Calculated properties

| formula | space group | case | measured | functional | remark | result |
|---|---|---|---|---|---|---|
| FeCo₄Si | C2/m | in the FeCo₄Ga lattice | - | PBEsol | - | DOS within ~0.2 eV of E_F 0.898 states/eV per atom; spin polarization near the Fermi level -50.68 %; highest spin magnetic moment among all atomic sites 2.632 μB |
| K2NbSnO6 | Fm-3m | Bi substituting for Nb, 1 in 4 | - | optB86b-vdW | - | DOS within ~0.4 eV of E_F 0.515 states/eV per atom |
| LiAg₃O₄ | P-43n | - | - | r2SCAN | - | compression modulus 127 GPa |
| Ti₂Cu₂In | P4/mbm | - | - | r2SCAN | - | resistivity–mean free path product along the worst axis 127 ×10⁻¹⁶ Ω m² |
| TiGe₂(111) on PbZrO₃(100) | - | - | - | r2SCAN+rVV10 | - | smallest cross-interface atomic separation 1.83 Å; interface dipole (ID) 0.40 eV |
| YMgPdIn | F-43m | - | - | r2SCAN | - | g(E_F) 0.51 per eV per atom |
| LiV6O13 | C2/m | - | - | r2SCAN+U | - | spin polarization of the current 100 % |
| Pd₅Si₂ | C2/c | - | - | r2SCAN | - | V/N 15 A^3/atom |
| Cs2PaUS6 | Fm-3m | - | - | r2SCAN+rVV10 | - | absolute value of the spin moment μ_S at the U site (SOC included) 1.08 μB |
| SrMg₂WN₄ | Pmn2₁ | - | - | HSE06 | - | computed minimum vertical gap between the valence and conduction bands 4.08 eV; computed band gap with SOC 3.89 eV; computed E_g^dir (with SOC) 4.07 eV |
| BaGe₂As₂ | P4₂mc | valence-band holes | - | HSE06 + spin-orbit coupling | - | peak relaxation-time-normalized power factor at room temperature 2.0 ×10¹⁰ W/(m K² s); peak relaxation-time-normalized power factor at 600 K 5.5 ×10¹⁰ W/(m K² s); peak relaxation-time-normalized power factor at 900 K 9.7 ×10¹⁰ W/(m K² s) |
| VFeF₆ | R-3 | (0001) in-plane biaxial strain of +2% | - | MACE-MPA-0 (machine-learned potential) | - | V/N 15 A^3/atom |
| Ca₅Ga₂As₆ | Pbam | valence-band holes | - | r2SCAN + spin-orbit coupling | The undoped crystal's own electrons and holes change the coefficient by 10 μV/K or more up to 10¹⁹ per cm³ at 600 K and up to 10²⁰ at 900 K, and the second set's often at heavier doping and lower temperature too. Those values, of which some even have their sign reversed, hang on the gap, and on giving electrons and holes the same relaxation time. r2SCAN usually makes a gap too narrow. HSE06 gives these bands a gap of 0.69 eV | Seebeck coefficient at room temperature and a carrier concentration of 1e+18 cm⁻³ 545 μV/K; Seebeck coefficient at room temperature and a carrier concentration of 1e+19 cm⁻³ 349 μV/K; Seebeck coefficient at room temperature and a carrier concentration of 1e+20 cm⁻³ 158 μV/K; Seebeck coefficient at room temperature and a carrier concentration of 1e+21 cm⁻³ 12 μV/K |
| CsHgAlF6 | Imma | - | - | r2SCAN | - | elastic stiffness C11 63.1 GPa; elastic stiffness C12 25.7 GPa; elastic stiffness C13 30.3 GPa; elastic stiffness C22 98.9 GPa; elastic stiffness C23 22.2 GPa; elastic stiffness C33 67.1 GPa |
| β-Si₃N₄ | - | C_N-Oᵢ | - | r2SCAN | the host may rearrange around C_N–O_i(-3) | transition level (3-/-) above E_v 3.42 eV |
| 2H-WS₂ | P6₃/mmc | point defect F_S | - | DD-RSH-CAM | - | no-phonon line energy for electron trapping by the defect in charge state +1 0.96 eV; Franck-Condon shift d_FC for capture of an electron by a center of charge +1 0.50 eV; mean phonon energy ħω for electron capture at q = +1 25 meV; Huang–Rhys factor (lower bound) for electron capture in the +1 charge state 19.7; classical NMP barrier (e⁻ capture, initial charge state +1) 0.10 eV; emission peak energy for radiative electron capture in charge state +1 0.46 eV |
| MgZnTe₂ | P3m1 | - | - | r2SCAN and r2SCAN+rVV10 | - | high-frequency dielectric constant ε_∞ 6.29; ionic part of the relative permittivity 2.55; refractive index 2.51; linear birefringence 0.036; reflectivity below the band gap 0.185; electronic part of the polarisability (α_el) 18.7 Å³ per formula unit |
| Ti₂FeIr | Fm-3m | - | - | r2SCAN | - | formation energy per atom -0.7 eV atom⁻¹ |
| amorphous Al₂₅Si₁₂.₅O₆₂.₅ (at.%) | - | point defect Fᵢ, mean across sites | - | HSE06 | this method failed its lab check; a learned potential made the glass; HSE06 spreads holes too much in silica; the carrier often lies away from the defect | acceptor level (-/0) above E_v 1.15 eV; acceptor level (-/0) below E_c 4.59 eV |
| Zn₂₉PtTe₂₄S₆ | C2 | - | - | HSEsol | the magnetic order is undecided | magnetization M 0.0 μB/atom |
| NdAuPb | P6₃/mmc | - | - | r2SCAN | - | width of the hyperbolic region 0.00 eV; absorptive part ε_2 of the interband dielectric function averaged from 800 to 2500 nm 41 |
| ordered AgCd₀.₅Zn₁.₅GaS₄ | P1 | point defect Si_Ga, Wyckoff site 1a, (x, y, z) = (0.98, 0.99, 0.51), atomic chemical potentials minimizing the defect formation energy | - | r2SCAN with HSE06 band edges | - | formation energy ΔE_f with the Fermi level at the center of the bandgap 0.44 eV |
| CsMnSb | P4/nmm | - | a = 4.762 Å (powder, 10 K, neutron diffraction) | PBEsol | - | lattice constant a 4.559 Å; lattice constant c 9.121 Å; crystal density 5.423 g/cm3; average nearest-neighbor distance ⟨d_NN⟩ 3.026 Å |
| Cs₂BeHfS₄ | Fddd | - | - | r2SCAN+rVV10 shifted to the HSE06 gap | - | long-wavelength limit of the optical refractive index n_∞ 1.98; high-frequency dielectric constant ε_∞ 3.91; index of refraction at 589 nm 2.04; birefringence Δn at long wavelengths 0.137; birefringence (λ = 589 nm) 0.161; Abbe number V_d 21 |